r²SCAN+rVV10 run on Bi1 Ca2 Li1 Se4 (P2/m, #10) finished: minimum Li–Se interatomic distance = 2.84 Å, minimum Bi–Se interatomic distance = 2.90 Å, minimum Ca–Se interatomic distance = 2.90 Å
r²SCAN+rVV10 run on Cl6 Fr1 Pa1 (R3̄m, #166) finished: conduction-band density-of-states effective mass = 32 m_0, electron effective density of states (Nc) at room temperature = 4.6e+21 cm⁻³, energy separation to the next conduction band = 0.27 eV, hole effective mass = 2.9 m_0, density of states effective mass of holes = 6.7 m_0, effective density of states in the valence band at room temperature = 4.4e+20 cm⁻³
r2SCAN meta-GGA run on N1 O1 U1 (Pnma, #62) finished: E above hull = 0.0 meV/atom, cohesive energy = 6.99 eV atom⁻¹, crystal density = 11.6 g/cm^3, energy of formation including the spin-orbit interaction = -2.669 eV atom⁻¹
r2SCAN meta-GGA run on La1 O4 Y1 (Cm, #8) finished: K_0 = 141 GPa
r2SCAN meta-GGA run on Al1 Ca1 H1 Si1 (P3m1, #156) finished: maximum squared thickness-shear coupling factor = 5.8 %, thin-film piezo coefficient e31f (max.) = 0.61 C/m2, maximum harvesting FOM (e_31,f)²/(ε_0ε_r) = 2.0 GPa
r²SCAN+SOC run on RbBi(SeO4)2 (P-3) finished: spin splitting of the valence band = 0.00 meV, valence-band spin-splitting constant = 0.00 eV Å, spin-orbit-induced spin splitting in the conduction band = 0.00 meV, spin-splitting parameter α of the conduction band = 0.00 eV Å
r2SCAN meta-GGA run on yttrium orthoscandate (P6₃cm, #185) finished: energy offset between the first and second valence bands = 0.08 eV
TASK run on Br2 Cl4 Cs1 Mn1 Tl1 (I4̄m2, #119) finished: maximum atom-resolved spin moment = 3.398 μB
BEEF-vdW run on Y5RuAg4 (P4/mmm), (101) surface, 10.3 Å film finished: density of electronic states g(E) within roughly 0.2 eV on either side of the Fermi level = 0.880 states/eV per atom
r²SCAN+U run on nickel(II) aluminate (Imma, #74) finished: volume per atom = 9 Å³ per atom
r2SCAN meta-GGA run on Ag1 In2 Pt2 (P4/mbm, #127) finished: ΔH_f = -0.4 eV atom⁻¹
r²SCAN+SOC run on DyBi2O4Cl (P4/mmm), holes finished: (PF/τ)_max (300 K) = 13 ×10¹⁰ W/(m K² s), (PF/τ)_max (600 K) = 37 ×10¹⁰ W/(m K² s), (PF/τ)_max (900 K) = 54 ×10¹⁰ W/(m K² s)
r2SCAN meta-GGA run on cubic neodymium sesquioxide (remark: 4f levels left out) finished: calculated minimum direct energy gap = 4.20 eV; vs experimental value: Nd2O3 (Ia-3): optical gap = 4.8 eV (give or take 0.1, at an unstated temperature, by spectroscopic ellipsometry, on an epitaxial film)
r²SCAN+rVV10 run on CuAuSe2 (C2/m) finished: worst-axis resistivity scaling figure of merit ρ_0 × λ = 113 ×10⁻¹⁶ Ω m²
r2SCAN meta-GGA run on ScZn2Al (Cmcm) finished: Fermi-level density of states = 0.40 per eV per atom
r2SCAN meta-GGA run on BaCaAu4In2 (R-3m) finished: unscreened intraband plasma energy = 5.51 eV, lowest of the three principal unscreened plasma energies = 2.98 eV, ħω of the lowest plasmon = 8.39 eV, plasmonic quality factor −ε_1/ε_2 at 633 nm = 1.2, total solar absorptance of an opaque surface = 32 %, T_vis of a 10 nm film = 47 %
r2SCAN meta-GGA run on C1 Co2 La8 (C2/m, #12) finished: Fermi-level density of states = 0.84 per eV per atom
r2SCAN meta-GGA run on In5Ga2Sn4 (P2/m) finished: ΔH_f = 0.1 eV atom⁻¹
r2SCAN meta-GGA run on Ga2 P4 Sr3 (C2/c, #15), small electron polaron (remark: no self-trapped carrier was found) finished: self-trapping energy E_ST = 0.00 eV
r2SCAN meta-GGA run on calcite-type iron(III) borate finished: ΔH_f = -2.1 eV atom⁻¹
r2SCAN meta-GGA run on NbCo5 (Cmmm) finished: principal component of the electric field gradient at the niobium site = -1.04 ×10²¹ V/m², η of the EFG at Nb = 0.46, magnitude of the Nb quadrupole coupling constant = 8.02 MHz, highest nuclear quadrupole resonance frequency of niobium = 1.31 MHz
r²SCAN+rVV10 run on Fm-3m Na2S(111) on P63/mmc GaS(0001) finished: work of separation W_sep = 0.206 J/m2, shortest film–substrate distance = 2.96 Å, interface dipole Δ = -0.240 eV
r2SCAN meta-GGA run on Sb2 Sc1 Zr3 (I4mm, #107), at 600 K finished: median heat-carrier speed in the most thermally conductive direction = 1.8 km s⁻¹, median τ of heat-carrying phonons along the κ_max direction = 4.3 ps
r2SCAN meta-GGA run on Ni2 Si2 Y1 (I4/mmm, #139) finished: volume per atom = 15 Å³ per atom; vs experimental value: volume = 14.97 Å³/atom (diffraction)
r²SCAN+rVV10 run on Cs5Cu3I2Cl6 (Cmcm) finished: m_h* along c = 2.4 m_0
r²SCAN+rVV10 run on As1 Au3 S3 (P3̄m1, #164), (0001)-oriented surface finished: surface energy per unit area = 0.1 J/m2
HSE06+SOC run on YAuSn (P63mc), electrons finished: (PF/τ)_max (300 K) = 4.3 ×10¹⁰ W/(m K² s), (PF/τ)_max (600 K) = 14 ×10¹⁰ W/(m K² s), (PF/τ)_max (900 K) = 22 ×10¹⁰ W/(m K² s)
r2SCAN meta-GGA run on S28 Si5 Y12 (P1, #1) finished: energy offset between the first and second valence bands = 0.03 eV
r²SCAN+U+rVV10 run on Ca1 Cl4 Mn1 (P2/m, #10) finished: density of states effective mass of holes = 9.6 m_0, effective density of states in the valence band at room temperature = 7.5e+20 cm⁻³, splitting between the top valence band and the next same-spin band = 0.00 eV
r²SCAN+rVV10 shifted to the HSE06 gap run on Hf1 Mn1 Se3 (Ama2, #40) finished: a-axis refractive index at 589 nm = 3.71, refractive index for 589 nm light polarised parallel to the b-axis = 3.24, index of refraction along c at a wavelength of 589 nm = 3.56
r2SCAN meta-GGA run on NaLiNb2Se4 (P-3m1), at 600 K finished: median mean free path of heat carriers = 12 nm, median group velocity of heat-carrying phonons = 2.4 km s⁻¹, median τ of heat-carrying phonons = 5.5 ps
r²SCAN+U run on α-VO(TeO₃) (P2₁/c, #14) finished: number of electrons in occupied 2p states per O atom = 4.9, DOS-weighted average of E − E_VBM over occupied O 2p states = -4.06 eV